| Compound | Space group | System | Theory | Remark | Result | measured |
|---|---|---|---|---|---|---|
| orthorhombic MgZnSSe | Pmm2 | (010)-plane biaxial strain: +0.8% | PBE | - | directional harmonic mean hole mass ⟨1/mh*⟩⁻¹ 0.424 mₑ; ΔE vs. the undeformed cell 0.819 meV/atom; average of the two in-plane principal stresses (tension taken as positive) 0.797 GPa | - |
| FeSiS | P21/c | - | PBE | - | G 120 GPa; elastic modulus (E) 284 GPa | - |
| fluorite-type lanthanum dihydride | - | (001)-plane biaxial strain: +1% | SevenNet-0 (machine-learned potential) | without LO-TO splitting | highest Γ-point phonon frequency 668 cm^-1 | - |
| wurtzite zinc oxide | P63mc | (0001)-plane biaxial strain: +2.4% | PET-MAD-S 1.6 (machine-learned potential) | - | atomic volume 12 Å^3/atom | unstrained ZnO (P63mc): volume = 11.90 Å³/atom (293 K, diffraction) |
| rhombohedral ZnTiSb2 | R3m | free-standing 2D crystal, 1 ML | PET-OMat-S+D3(BJ) (machine-learned potential) | - | cleavage energy Ecl 0.6 J/m2 | - |
| hexagonal boron nitride | - | at 2 GPa | GW (G0W0 from PBE) | - | computed direct gap Eg,dir 4.675 eV | BN (hexagonal (h-BN), P63/mmc): smallest direct gap = 6.45 eV (film, doped, 300 K, photocurrent excitation spectroscopy) |
| Rb2AgBr3 | Pnma | - | r2SCAN+rVV10 | - | formation enthalpy -1.5 eV/atom | - |
| alpha-tantalum hemicarbide | P-3m1 | (0001)-plane biaxial strain: -3.6% | r2SCAN | doubtful | mean Fermi speed 4.387 10⁵ m/s | - |
| cubic LuIn3(111) slab | Pm-3m | film thickness 10.3 Å | PBE | doubtful: it includes the strain energy of another functional's geometry | specific surface energy 0.6 J/m2 | - |
| GaCrS2 | R-3m | - | PBE | - | magnetic moment per atom 0.8 μ_B/atom | - |
| hexagonal ErWSi3 | P63/mmc | - | r2SCAN | - | atomic volume 17 Å^3/atom | - |
| cubic CsTlGe2Br6 | Fm-3m | - | HSEsol | - | atomic volume 32 Å^3/atom | - |
| monoclinic ZrBrClF | P21/m | - | rev-vdW-DF2 | - | theoretical density 3.72 g/cm^3; ΔE vs. competing phases 144 meV/atom; DOS at the Fermi level 0.21 per eV per atom | - |
| orthorhombic Fe2OF3 | Pmn21 | - | r2SCAN | not the ground state; doubtful | near-Fermi-level density of states (DOS, window half-width ≈ 0.4 eV) 0.478 states/eV per atom; spin polarisation near the Fermi level -100 % | - |
| hexagonal La3Mg3Ni2Zn(30-31) slab | P-62m | NSP calculation | r2SCAN | - | specific surface energy 1.0 J/m2 | - |
| InCl | P4/nmm | - | r2SCAN+rVV10 | - | ΔE vs. competing phases 34 meV/atom | - |
| hexagonal Rh3InSnSb | P-6m2 | - | r2SCAN | - | theoretical density 9.45 g/cm^3; cohesive energy 4.58 eV/atom; DOS at the Fermi level 0.29 per eV per atom | - |
| rhombohedral TlSnBr3 | R3 | - | r2SCAN+rVV10 | - | theoretical density 4.83 g/cm^3; ΔE vs. competing phases 89 meV/atom; cohesive energy 2.86 eV/atom | - |
| tetragonal YCo2Ge2 | I4/mmm | - | r2SCAN | - | computed band gap Eg 0.0 eV | - |
| wurtzite beryllium sulfide | P63mc | - | r2SCAN | - | magnetic moment per atom 0.0 μ_B/atom | - |
| antifluorite potassium telluride | - | +2% (001) biaxial strain, out-of-plane dimension fixed | PBE | doubtful | directional harmonic mean hole mass ⟨1/mh*⟩⁻¹ 2.422 mₑ | - |
| CaNi3Mn4O12 | Im-3 | - | derived from a Pourbaix diagram (r2SCAN, with tabulated energies of ions and oxides) | - | largest thermodynamic driving force for aqueous decomposition at pH 14 over the 0.6 to 1.5 V potential window, normalized per Mn atom 1.11 eV | - |
| orthorhombic Li2Ag2SiSe4 | Ccce | - | r2SCAN | - | magnetic moment per atom 0.0 μ_B/atom | - |
| orthorhombic Ba3Ce2O7 | Cmc21 | - | r2SCAN, for one domain at 0 K | - | unsigned longitudinal piezoelectric modulus d in the c direction 4.8 pC/N | - |